Nowotny–Juza lithium zinc phosphide / RPBE / formation energy: -0.55 eV/atom
stannite copper magnesium tin sulfide / r²SCAN / rms displacement at 298 K (S, c): 0.100 Å / rms displacement at 298 K (S, perpendicular to c): 0.103 Å
tetragonal TiVAl2 intermetallic [I4/mmm, #139] / r²SCAN / plasma frequency: 3.75 eV / rms Fermi velocity: 4.27 ×10⁵ m/s / resistivity times mean free path: 16.0 ×10⁻¹⁶ Ω m² / lowest plasma frequency: 3.71 eV / highest plasma frequency: 3.84 eV / resistivity times mean free path along best axis: 15.5 ×10⁻¹⁶ Ω m²
orthorhombic TcMn3Po4 [Pban, #50] / r2SCAN+rVV10 / density: 7.71 g/cm³ / energy above competing phases: 178 meV/atom / cohesive energy: 3.43 eV/atom
tetragonal Cs2Yb2SbP [P4mm, #99] / r2SCAN+rVV10 / plasma frequency: 0.40 eV / rms Fermi velocity: 1.48 ×10⁵ m/s / resistivity times mean free path: 820 ×10⁻¹⁶ Ω m² / lowest plasma frequency: 0.30 eV / highest plasma frequency: 0.45 eV / resistivity times mean free path along best axis: 678 ×10⁻¹⁶ Ω m²
cubic CoGa2 intermetallic [Fm-3m, #225] / LDA (VWN) / calculated band gap: 0.00 eV
orthorhombic SeOH2 [Pca2_1, #29], under 6 GPa / HSE06+D3 / volume: 10.0 Å³/atom
γ-Sr2GeSe4 / Boltzmann equation in r2SCAN / share of the lattice thermal conductivity that is tunnelling between modes at 300 K by the Boltzmann equation in r2SCAN: 36.82 % / ratio of the best direction's lattice thermal conductivity to the worst's at 300 K by the Boltzmann equation in r2SCAN: 1.15 / lattice thermal conductivity in its worst direction at 300 K by the Boltzmann equation in r2SCAN: 0.45 W/(m K) / mean width of the phonons, as a share of their frequency, at 300 K by the Boltzmann equation in r2SCAN: 5.36 % / mean lattice thermal conductivity in r2SCAN at 300 K: 0.48 W/(m K)
monoclinic SnP4O12 [C2/c, #15] / r²SCAN / gap slope with pressure: 72.3 meV/GPa / calculated gap slope with log volume: -2.48 eV / calculated least direct gap slope with log volume: -2.31 eV / hydrostatic bulk modulus: 34.2 GPa
orthorhombic MoPt intermetallic [Pmma, #51] / LDA / density of states within about 0.2 eV of the Fermi level: 0.742 states/eV per atom / mean Fermi velocity: 3.650 10⁵ m/s
monoclinic In4AlPAs4 [Cm, #8] / r²SCAN / hole mass (harmonic mean over directions): 0.115 m_e
cubic Ta5Mn24 intermetallic [I-43m, #217] / r²SCAN / nearest neighbours (Mn–Mn): 2.40 Å / nearest neighbours (Ta–Mn): 2.74 Å
double perovskite Cs2NaScF6, F vacancy defect / r2SCAN with HSE06 band edges / transition level above valence band (+1/0): 6.81 eV / transition level below conduction band (+1/0): 2.63 eV / transition level above valence band (0/-1): 8.74 eV / transition level below conduction band (0/-1): 0.70 eV
CaIrO3-type magnesium metagermanate, biaxial ε∥ = +2%, (010) plane / r²SCAN (remark: without LO-TO splitting) / highest zone-center phonon: 714 cm-1 [observed: unstrained MgGeO3 (R-3): highest zone-centre phonon = 719 cm⁻¹ (powder, 293 K, Raman spectroscopy)]
orthorhombic strontium nickel gallium silicide Sr2NiGa5Si [Amm2, #38] / r²SCAN / formation energy: -0.48 eV/atom
tetragonal La2ScPd3Sn4 intermetallic [P-4m2, #115] / r²SCAN / quadrupole coupling size (Sc): 3.74 MHz / highest NQR line (Sc): 0.802 MHz
CaNb2O6 [C2/m] / r²SCAN / gap slope with pressure: 0.8 meV/GPa / calculated gap slope with log volume: -0.08 eV / calculated least direct gap slope with log volume: -0.02 eV / hydrostatic bulk modulus: 98.8 GPa
Hf2AlN [R-3m] / GGA-PBEsol / formation energy: -1.15 eV/atom
orthorhombic potassium copper niobium selenide K2CuNbSe4 [Fddd, #70], (010) facet, 16.7 Å thick film / BEEF-vdW / surface ionization energy: 4.84 eV
rhombohedral aluminum phosphide AlP3 [R-3m, #166] / r²SCAN / volume: 17.1 Å³/atom
monoclinic C6H6MnN4S2 [P2_1/c, #14] / r2SCAN+rVV10 / energy above hull: 245 meV/atom / cohesive energy: 4.74 eV/atom / density: 1.70 g/cm³
CaCu5-type SrPt5, under biaxial strain of +2.4% in the (10-10) plane, other dimensions fixed / HSE (remark: without LO-TO splitting) / highest zone-center phonon: 193 cm-1
perovskite calcium zirconium sulfide [Pnma, #62], temperature: 600 K / r²SCAN / frequency below which heat is carried (50%): 50 cm-1 / frequency below which heat is carried (90%): 159 cm-1
CeHBrCl [P63mc] / HSE / calculated band gap: 4.17 eV